{"compound": "hexagonal MoTe2", "space_group": "#187", "method": "r2SCAN+rVV10 shifted to the HSE06 gap", "n_⊥c (λ = 589 nm)": 5.07, "refractive index n_c at 589 nm": 4.18, "experimental value": "MoTe2 (2H, P63/mmc): refractive index = 4.84 (at 1550 nm, in the basal plane, spectroscopic ellipsometry), refractive index = 3.3 (at 1550 nm, along c, spectroscopic ellipsometry)"}
{"compound": "monoclinic ZrNaBr4", "space_group": "#10", "method": "r2SCAN+rVV10 shifted to the HSE06 gap", "refractive index for 589 nm light polarised at an angle of 20° to the a-axis": 1.91, "principal refractive index at 589 nm (axis inclined 23° to c)": 2.01, "n_b(589 nm)": 2.97}
{"compound": "CdAlRhS4", "space_group": "P4122", "method": "r2SCAN shifted to the HSE06 gap", "n_⊥c (λ = 589 nm)": 2.94, "refractive index n_c at 589 nm": 3.00}
{"compound": "monoclinic PtMn2Br8", "space_group": "#12", "method": "r2SCAN+U+rVV10 shifted to the HSE06 gap", "refractive index for 589 nm light polarised at an angle of 27° to the a-axis": 2.54, "n_b(589 nm)": 2.77, "principal refractive index at 589 nm (axis inclined 29° to c)": 3.15}